Simulation summary

compound	symmetry	system	functional	remark	result	measured
Pb2VOF6	C2/c	-	r2SCAN+U	-	μ_V 0.74 μB; μ_O -0.11 μB	-
KNaMg2Si4O10F2	C2	-	a hybrid's calculation of manganese's light (HSE06 ΔSCF on r2SCAN+U's structure, scaled to measurement)	-	luminescence energy of divalent manganese 1.716 eV	-
C15H10KNO5	P21	-	r2SCAN+rVV10	-	E_above_hull 175 meV atom⁻¹; atomization energy per atom 5.38 eV per atom; density 1.74 g/cm3	-
PtSnS (platinum tin sulfide)	No. 29	-	r²SCAN	-	mean force-constant self-term for Pt 217 N/m; mean force-constant self-term for Sn 192 N/m; mean force-constant self-term for S 154 N/m	-
Sc3In	Pm-3m	-	r²SCAN	-	DOS near E_F (about ±0.2 eV) 1.861 states/eV per atom; average band velocity magnitude at E_F 1.806 10⁵ m/s; Hill-averaged shear modulus G_H 33.64 GPa; polycrystalline Young's modulus (Hill) 85.83 GPa; elastic stiffness coefficient c11 93.89 GPa; elastic stiffness coefficient c12 48.66 GPa	-
SnFeH (tin iron hydride)	No. 51	-	PBEsol+SOC	-	DOS near E_F (about ±0.2 eV) 0.308 states/eV per atom; maximum local spin moment 1.075 μB; largest single-atom μ_orb (magnitude) 0.031 μB	-
AlCrS3 (aluminum chromium sulfide)	No. 62	-	r²SCAN	-	mean phonon frequency ⟨ω⟩ for Al atoms 335 cm^-1; mean phonon frequency ⟨ω⟩ for Cr atoms 232 cm^-1; mean phonon frequency ⟨ω⟩ for S atoms 269 cm^-1	-
RuBi4I2 (ruthenium bismuth iodide)	No. 87	-	r²SCAN	-	explicit (electron-phonon) part of the temperature derivative of the energy gap at 300 K -0.72 meV/K; constant-volume zero-point band-gap renormalisation -92 meV; fixed-lattice el-ph ΔE_g(300 K) including ZPR -268 meV	-
HfZr2S2Se4	No. 8	-	TM	doubtful: it includes the strain energy of another functional's geometry	E_f -1.48 eV per atom	-
HfTi2S6 (hafnium titanium sulfide)	No. 148	-	PET-OMat-S+D3(BJ) (machine-learned potential)	-	E_f -1.49 eV per atom	-
Sr3Fe2MoO9 (strontium iron molybdenum oxide)	No. 164	-	r2SCAN+U shifted to the HSE06 gap	-	long-wavelength index of refraction 2.26; high-frequency dielectric constant 5.10; refractive index at 589 nm 2.38; static electronic birefringence 0.009; double refraction for 589 nm light 0.010; Abbe number 13	-
intermetallic YZrCu4	No. 123	-	r²SCAN	-	mean atomic volume 16.3 Å³ per atom	-
Y3AgGeS7	No. 173	-	r²SCAN	-	m_n* parallel to the (001) plane 1.2 m₀; conduction-band effective mass along c 0.57 m₀	-
NdRhGe (neodymium rhodium germanide)	No. 62	-	r²SCAN	-	maximum ρλ over the transport axes 26.3 ×10⁻¹⁶ Ω m²	-
amorphous Zn46Ga35Sn19 oxide	-	-	r2SCAN+rVV10	a learned potential made the glass; this method failed its lab check; its conductivities tend to be low	Allen-Feldman thermal conductivity at 300 K 0.834 W/(m·K); thermal diffusivity κ/(ρc) at 300 K 0.317 mm²/s	-
Fe2ZrAl	Fm-3m	-	r²SCAN	-	λ_dip (reflectance) 550 nm; reflectance at the dip minimum 42 %	-
Al7C3N3	P63mc	-	PBEsol	-	density 3.07 g/cm3; energy above the convex hull of competing phases 100 meV atom⁻¹; DOS at the Fermi level 0.11 per eV per atom	density 3.102 g/cm³ (X-ray density, X-ray diffraction)
intermetallic HfZr	No. 51	-	r²SCAN	-	N(E_F) 0.66 per eV per atom	-
Sc3Sb2S	No. 164	-	PET-OMAD-S (machine-learned potential)	-	E_f -1.31 eV per atom	-
BaAg2F4 (barium silver fluoride)	No. 62	(102) surface	r²SCAN	-	surface energy σ 0.46 J m⁻²	-
Na2(BrO3)(ClO3)	No. 4	-	r²SCAN	-	CBM effective mass 8.00 m₀	-
CsPuH2Br8	No. 2	-	r2SCAN+rVV10	-	principal component of the electric field gradient at the cesium site 1.39 ×10²¹ V/m²; EFG asymmetry (Cs) 0.92; size of the Cs NMR quadrupolar coupling C_Q 0.115 MHz; highest nuclear quadrupole resonance frequency of cesium 0.022 MHz; principal component of the electric field gradient at the hydrogen site 1.74 ×10²¹ V/m²; EFG asymmetry (H) 0.01	-
intermetallic Ti4MoRh3	No. 139	-	r²SCAN	-	abs. cross section per particle volume (small sphere in water, 400–700 nm) 9.1 μm²/μm³; abs. cross section per particle volume (small sphere in water, 700–1350 nm) 3.7 μm²/μm³	-
CrNiSi (chromium nickel silicide)	No. 62	-	r²SCAN	-	magnetic moment 0.00 μB per atom	-
BaAlNbO5 (barium aluminum niobium oxide)	No. 15	oxygen self-interstitial (O_{i}), in the growth regime where the defect forms most readily	r2SCAN with HSE06 band edges	further charges may be stable	formation energy in the +2 charge state with the Fermi level at the valence band maximum -0.04 eV; formation energy in the +1 charge state with the Fermi level at the valence band maximum 0.79 eV; formation energy in the 0 charge state with the Fermi level at the valence band maximum 1.99 eV; formation energy in the -1 charge state with the Fermi level at the valence band maximum 4.78 eV; formation energy in the -2 charge state with the Fermi level at the valence band maximum 7.44 eV	-
intermetallic Ba3In8Ga3	No. 12	-	r²SCAN	-	Ba 5p orbital occupancy per atom 5.9; occupied Ba 5p band center relative to the Fermi level -13.82 eV; In 5s orbital occupancy per atom 1.2; occupied In 5s band center relative to the Fermi level -5.30 eV; In 5p orbital occupancy per atom 2.1; occupied In 5p band center relative to the Fermi level -2.82 eV	-
Si(111) with a Cr overlayer	-	-	r²SCAN	-	interfacial energy 0.82 J m⁻²	-
SrAl2Ge2O8	No. 147	holes in the valence band	HSE06+SOC	The holes are so heavy that they may hop rather than move in bands, which the calculation assumes	S at carrier concentration 1e+18 cm⁻³ and T = 300 K 764 μV K⁻¹; S at carrier concentration 1e+19 cm⁻³ and T = 300 K 565 μV K⁻¹; S at carrier concentration 1e+20 cm⁻³ and T = 300 K 367 μV K⁻¹; S at carrier concentration 1e+21 cm⁻³ and T = 300 K 165 μV K⁻¹	-
epsilon1-Cu3Ge	Pmmn	-1.5% uniaxial strain along [001], other dimensions held	MACE-MPA-0 (machine-learned potential)	-	E_strained − E_unstrained 1.721 meV atom⁻¹; uniaxial stress (+ tensile, − compressive) -2.944 GPa	-
Zr2TaC3 (zirconium tantalum carbide)	No. 139	-	r²SCAN	-	ω_p 5.45 eV; square root of the mean-square Fermi velocity 8.19 ×10⁵ m/s; product of resistivity and mean free path 13.6 ×10⁻¹⁶ Ω m²; plasma frequency along the direction where it is lowest 5.36 eV; largest intraband plasma frequency 5.63 eV; product of bulk resistivity and mean free path (ρ_0λ) along the optimal axis 13.0 ×10⁻¹⁶ Ω m²	-
Mo9Si (molybdenum silicide)	No. 2	-	r²SCAN	-	density 9.69 g/cm3; energy above the convex hull of competing phases 78 meV atom⁻¹; atomization energy per atom 5.59 eV per atom; DOS at the Fermi level 0.50 per eV per atom	-
NbAu3	Pmmn	-	PBEsol	-	bulk modulus K 196 GPa	-